shirokshinite (KNaMg₂Si₄O₁₀F₂) / r²SCAN / conduction-band density-of-states effective mass: 0.50 m₀ / 300 K effective density of conduction-band states N_C: 9e+18 per cm³ / energy of the next conduction band above the lowest one: 1.31 eV / m_h: 11 m₀ / density of states effective mass of holes: 10 m₀ / valence-band effective DOS at 300 K: 8.5e+20 per cm³
orthorhombic Sr₄MnN₄ (No. 62) / r²SCAN / energy above the ground-state hull: 46 meV/atom / cohesion energy: 4.10 eV per atom / mass per unit volume: 4.38 g/cm3
orthorhombic Ba₅SSe₄ (No. 71), +2.4% uniaxial strain along [010] / DD-RSH-CAM / calculated band gap E_g: 3.47 eV
Al₀.₅₁Hf₀.₂₆Si₀.₂₃O₁.₀₆₂N₀.₄₅₅ glass / r²SCAN+rVV10 (remark: a learned potential made the glass) / mass density ρ_m: 5.085 g/cm3 / E-modulus: 160.528 GPa / average cation coordination number: 4.705 / average bond distance: 1.907 Å / formation energy per atom: -2.654 eV per atom
monoclinic Na₃Sr(CO₃)(PO₄) (No. 4) / r²SCAN / mean Bader charge on sodium atoms: 0.90 e / mean Bader charge on strontium atoms: 1.65 e / mean Bader charge on carbon atoms: 2.32 e / mean Bader charge on phosphorus atoms: 3.85 e / mean Bader charge on oxygen atoms: -1.50 e
cubic Ge(CO₃)₂ (No. 205) / r²SCAN / magnetic moment: 0.00 μB/atom
C28H37N3O9 (P1) / r²SCAN+SOC / spin splitting of the valence band: 0.00 meV / conduction-band spin splitting: 0.00 meV
zinc-blende GaP (F-43m) / r²SCAN / slope of E_g(T) at T = 300 K: -0.31 meV/K / ΔE_g(ZPR): -60 meV / total bandgap shift (zero-point + thermal) at 300 K: -123 meV / ΔE_g (0 K → 300 K): -63 meV / isotropic average of the electronic dielectric tensor: 9.40; vs measured: electronic permittivity = 9.08
CsLiMo3O10 (Pnma) / r²SCAN / average volume per atom: 15.4 Å^3/atom; vs measured: volume = 15.17 Å³/atom (296 K, diffraction)
tetragonal Ba₂Nb₄O₇ (No. 139) / r²SCAN / magnetic moment: 0.00 μB/atom
SeS (C2) / r²SCAN+SOC / relaxation-time-normalized electrical conductivity of the undoped crystal at 900 K: 0.00089 ×10¹⁸ per Ω m s
monoclinic zirconia, Mg_Zr–C_O complex / HSE06 (remark: the host may rearrange around C_O(+4)) / binding energy E_b for (C_O–Mg_Zr)²⁺ from C_O⁴⁺ + Mg_Zr²⁻ (positive = bound): 3.27 eV
orthorhombic BaPd₅Si₂ (No. 71) / r²SCAN / bulk modulus K: 95 GPa
orthorhombic InAl₂N₃ (No. 36) / r²SCAN / RMS atomic displacement (In, a axis, 298 K): 0.061 Å / rms displacement of In along the b axis at 298 K: 0.062 Å / 298 K rms displacement ⟨u_c²⟩^(1/2) of indium atoms: 0.067 Å / RMS atomic displacement (Al, a axis, 298 K): 0.057 Å / rms displacement of Al along the b axis at 298 K: 0.057 Å / 298 K rms displacement ⟨u_c²⟩^(1/2) of aluminum atoms: 0.060 Å
tetragonal CrPd₁₂Ga₃ (No. 123) / r²SCAN / Ga 4p orbital occupancy per atom: 1.9 / occupied Ga 4p band center relative to the Fermi level: -3.86 eV
rhombohedral Na₂AuF (No. 166) / r²SCAN-L / formation energy: -1.47 eV per atom
hexagonal Zr₃Co₂CuAl₃ (No. 189) / r²SCAN / Co quadrupolar coupling magnitude: 86.1 MHz / highest Co NQR frequency: 18.5 MHz / principal component of the electric field gradient at the copper site: 4.09 ×10²¹ V/m² / Cu quadrupolar asymmetry parameter η_Q: 0.00 / Cu quadrupolar coupling magnitude: 21.8 MHz / highest Cu NQR frequency: 10.9 MHz
BaPd2S4 (P21/m) / HSE06 / calculated band gap E_g: 1.79 eV
orthorhombic MoNiPt₂ (No. 47) / r²SCAN / Mo 4d orbital occupancy per atom: 5.2 / occupied Mo 4d band center relative to the Fermi level: -3.28 eV / Ni 3d orbital occupancy per atom: 8.8 / occupied Ni 3d band center relative to the Fermi level: -1.55 eV / Pt 5d orbital occupancy per atom: 8.8 / occupied Pt 5d band center relative to the Fermi level: -4.34 eV
rhombohedral Ba₃Au₂ (No. 167) / r²SCAN / mean Bader charge on barium atoms: 1.06 e / mean Bader charge on gold atoms: -1.59 e
Al6N4Te3 (Cm), no spin / r²SCAN+rVV10 / calculated band gap E_g: 1.65 eV
Na2AcLaSe4 (P2/m), on the lattice of Na2AcYSe4 / HSE06 / calculated band gap E_g: 2.85 eV
hexagonal palladium dioxide (No. 186), +0.5% biaxial strain in the (0001) plane / r²SCAN+D3(BJ) (remark: without LO-TO splitting) / maximum zone-center phonon frequency (no LO-TO splitting): 606 1/cm
orthorhombic magnesium dititanate (No. 63) / r²SCAN / average volume per atom: 13.1 Å^3/atom; vs measured: volume = 11.37 Å³/atom (diffraction)